Bulk modulus: theory against experiment

hcp Ru. Calculations give 314.8 GPa with DFT (PBE), 370 GPa with PBE0, 369.2 GPa with DFT-LDA, 340 GPa with r2SCAN meta-GGA and 350.3 GPa with DFT (PBEsol). Measurements give 348 GPa (hcp, powder, 300 K, diamond-anvil cell x-ray diffraction).

UAs (Fm-3m). Calculations give 109.2 GPa with DFT-LDA, 89.81 GPa with MACE-MPA-0 (machine-learned potential), 98.62 GPa with DFT (PBEsol) and 90.88 GPa with SevenNet-l3i5 (machine-learned potential). In the lab it is 100.7 GPa (6-coordinated) and 90 GPa.

LaCu3Fe4O12 (Im-3). Calculations give 206 GPa with r2SCAN+U. In the lab it is 133 GPa (volume against hydrostatic pressure).

MAX-phase V2GeC. Calculations give 211 GPa with DFT-LDA, 182 GPa with DFT (PBE), 166 GPa with PET-OMAD, Reuss's bound at 300 K, on a structure that the potential relaxed and DFT didn't, 218 GPa with PBE0 and 199 GPa with DFT (PBEsol). Measurements give 165 GPa (MAX phase).

c-In2O3. Calculations give 171 GPa with HSE06 hybrid DFT, 173 GPa with PBE0, 143 GPa with DFT (PBE), 169 GPa with r2SCAN meta-GGA and 174 GPa with DFT-LDA. Measurements give 184 GPa (powder, synchrotron XRD in diamond anvil cell at room temperature), 178.9 GPa (cubic) and 192.7 GPa (cubic bixbyite, single crystal).

NaNiH3 (Pm-3m). Calculations give 78.5 GPa with r2SCAN meta-GGA. In the lab it is 69.9 GPa (powder, 295 K, in situ synchrotron XRD on decompression).

anhydrite (CaSO4) (Cmcm). Calculations give 68.8 GPa with r2SCAN meta-GGA, 65.71 GPa with DFT (PBEsol), 68 GPa with AFQMC on the volume (with the RPA's size correction) and 73 GPa with r2SCAN+rVV10. Experiment gives 56.1 GPa (anhydrite, adiabatic).

filled skutterudite SrFe4Sb12. Calculations give 63 GPa with r2SCAN meta-GGA. Experiment gives 91 GPa (filled skutterudite, 300 K, high-pressure synchrotron powder XRD).

HfO2 (Pnma). Calculations give 179 GPa with r2SCAN meta-GGA. Experiment gives 340 GPa (PbCl2 type).

La3Te4 (I-43d). Calculations give 59 GPa with DFT (PBEsol), 54 GPa with r2SCAN meta-GGA and 57 GPa with r2SCAN+rVV10. In the lab it is 50 GPa (experimental value quoted in Table 1).

hexachlorobenzene (C6Cl6). Calculations give 11.04 GPa with PET-MAD-S 1.6+D3(BJ) (machine-learned potential), 13 GPa with r2SCAN+rVV10, 14.84 GPa with rVV10 and 11.17 GPa with r2SCAN+D3(BJ). Experiment gives 8.4 GPa (experimental value quoted from Vaidya and Kennedy 1971).

NiSi (Pmmn). Calculations give 179.9 GPa with PET-OMAD-S (machine-learned potential), 170.4 GPa with DFT (PBE), 185.4 GPa with r2SCAN meta-GGA, 189.6 GPa with HSE06 hybrid DFT and 188.4 GPa with DFT (PBEsol). Measurements give 162 GPa (powder, 300 K, diamond anvil cell XRD to 44 GPa).

aragonite-type SrCO3. Calculations give 73 GPa with DFT-LDA, 63.3 GPa with DFT (PBEsol), 56.7 GPa with DFT (PBE), 61.4 GPa with vdW-DF3-opt2, Reuss's bound, as under hydrostatic pressure and 60.9 GPa with HSE06 hybrid DFT. Experiment gives 58 GPa (strontianite, isothermal, pressure derivative assumed 4, DAC compression), 59 GPa (strontianite (aragonite type), single crystal, 298 K, adiabatic, from single-crystal stiffnesses, Brillouin spectroscopy), 64 GPa (Brillouin scattering) and 62 GPa (powder, high-pressure X-ray diffraction).

beta′-CuZn. Calculations give 114.3 GPa with DFT (PBE), 136 GPa with r2SCAN meta-GGA, 137.3 GPa with DFT (PBEsol), 118 GPa with RPA, on the r2SCAN structure and 112 GPa with HSE06 hybrid DFT. In the lab it is 116.2 GPa (from measured elastic constants).

Sr(N3)2 (Fddd). Calculations give 36.27 GPa with PET-OMat-S (machine-learned potential), 38 GPa with HSE06 hybrid DFT, 42 GPa with r2SCAN meta-GGA, 41.67 GPa with DFT (PBEsol) and 46 GPa with r2SCAN+rVV10. Measurements give 49.1 GPa and 26 GPa.

AgCrSe2 (R3m). Calculations give 71 GPa with r2SCAN meta-GGA and 75 GPa with r2SCAN+rVV10. Experiment gives 57.8 GPa (roughly, at room temperature, from ultrasonic speeds of sound).